## Co3Ni4 (I4/mmm)
r2SCAN meta-GGA results
atomic volume: 10.6 Å³ per atom

## Mg5TiZn6 (Cmmm)
r2SCAN meta-GGA results
atomic volume: 16.8 Å³ per atom

## Na2CrH2F8 (C2/m)
r²SCAN+U results
atomic volume: 10.8 Å³ per atom

## Ca2Hf3O8 (C2/m)
r²SCAN0 results
atomic volume: 14.0 Å³ per atom

## C4H20B4Br2N2O6 (P-1), at 3 gigapascals
rVV10 results
atomic volume: 8.4 Å³ per atom

## W6B4C (Pbam)
r2SCAN meta-GGA results
atomic volume: 10.9 Å³ per atom

## Zr3Ni8Pt (R3m)
r2SCAN meta-GGA results
atomic volume: 13.2 Å³ per atom

## IrPdCoNiSi2 (Pmm2)
r2SCAN meta-GGA results
atomic volume: 12.3 Å³ per atom

## CaAg2In (Fm-3m)
DFT-LDA results
atomic volume: 19.8 Å³ per atom

## ruthenium diselenide (Pnnm)
r2SCAN meta-GGA results
atomic volume: 18.4 Å³ per atom
experiment: RuSe2 (Pa-3): volume 17.41 Å³/atom (diffraction)

## A15 niobium-germanium
r2SCAN meta-GGA results
atomic volume: 17.0 Å³ per atom
experiment: volume 17.25 Å³/atom (diffraction)

## RbKBi(BO3)(CO3) (R-3m)
r²SCAN+rVV10 results
atomic volume: 14.7 Å³ per atom

## Nb2Co3Al3 (P4mm), under uniaxial strain of +2.25% in the [110] direction
r2SCAN meta-GGA results
atomic volume: 13.8 Å³ per atom

## Ta4CdC2 (P63/mmc)
r2SCAN meta-GGA results
atomic volume: 14.8 Å³ per atom

## Ba3Ga2N4 (C2/c)
r2SCAN meta-GGA results
atomic volume: 18.0 Å³ per atom
experiment: Ba3Ga2N4 (Pnna): volume 18.23 Å³/atom (diffraction)

## Co2B (P63/mmc)
DFT (PBEsol) results
atomic volume: 8.7 Å³ per atom
experiment: Co2B (I4/mcm): volume 8.85 Å³/atom (diffraction)

## carbon disulfide (Cmce)
rev-vdW-DF2 results
atomic volume: 25.1 Å³ per atom

## Mn3FeNi2Al6 (Cmmm)
r2SCAN meta-GGA results
remark: doubtful
atomic volume: 12.5 Å³ per atom

## Mg7Ge2Bi2 (Fd-3m)
HSE06 hybrid DFT results
atomic volume: 25.6 Å³ per atom

## Ti3MgN2 (P63/mmc)
DFT-LDA results
atomic volume: 12.4 Å³ per atom

## YIn7 (P4/mmm)
r2SCAN meta-GGA results
atomic volume: 25.6 Å³ per atom

## MgNi3S4 (R-3m)
r2SCAN meta-GGA results
atomic volume: 15.0 Å³ per atom

## Pt12AgZn3 (P4/mmm)
r2SCAN meta-GGA results
atomic volume: 15.0 Å³ per atom

## YZr3N4 (Cmmm)
r2SCAN meta-GGA results
atomic volume: 12.6 Å³ per atom